Calculated properties

Sc3Ni2Zn in P4/mmm, tetragonal, +2.4% (100) biaxial strain / r²SCAN-L / volume 17.0 Å³/atom
YBO2S in Cmc2_1, orthorhombic / DFT-PBEsol / volume 18.1 Å³/atom
N2O3 in P2_12_12_1, orthorhombic / r²SCAN+rVV10 / volume 13.2 Å³/atom [experimental value: volume = 14.18 Å³/atom (diffraction)]
LaMg5Ag4 in P4/mmm, tetragonal / DFT (r2SCAN) / volume 20.4 Å³/atom
NaBaPbNbO6 in F-43m, cubic / DFT-PBEsol / volume 14.0 Å³/atom
elpasolite K2NaYF6 / DFT (r2SCAN) / volume 16.6 Å³/atom
La3Pt7Cu2 in R-3m, rhombohedral / DFT (r2SCAN) / volume 18.7 Å³/atom
BaPbHf2O6 in Cm / vdW-DF3-opt1 / volume 15.7 Å³/atom
Pt3In in I4/mmm / DFT-PBEsol / volume 16.0 Å³/atom [experimental value: Pt3In (Pm-3m): volume = 15.86 Å³/atom (diffraction)]
Ca3MgCu2 in C2/m, monoclinic / DFT (r2SCAN) / volume 28.2 Å³/atom
Zn2MnNpO6 in R-3, rhombohedral / r²SCAN+U / volume 12.0 Å³/atom
CCl2F2 in Fdd2 / SevenNet-l3i5+D3(BJ) (machine-learned potential) (remark: doubtful: it relaxed to a cell whose proportions differ from the given one's by over 8%) / volume 20.7 Å³/atom
W2Ir3Ru3 in P-3m1, trigonal / DFT-PBEsol / volume 14.1 Å³/atom
Rb5KO3 in P2/m, monoclinic / r²SCAN+rVV10 / volume 24.4 Å³/atom
ScPt7Si2 in I4/mmm, tetragonal / DFT (r2SCAN) / volume 15.6 Å³/atom
MoTaS2Se2 in P-6m2 / rev-vdW-DF2 / volume 19.9 Å³/atom